- CsCl-type FeSi, +1% biaxial strain in the (111) plane: DFT-PBEsol volume 10.3 A^3/atom
- BaZnSi (P63/mmc, No. 194): r2SCAN+D4 volume 26.6 A^3/atom; vs experimental value: volume = 26.90 Å³/atom (diffraction)
- CaTiF5 (C2/c): r2SCAN+rVV10 volume 14.7 A^3/atom; vs experimental value: volume = 14.94 Å³/atom (293 K, diffraction)
- BaSrGa2Si2 (Pmm2): PET-OMAD-S (machine-learned potential) volume 24.6 A^3/atom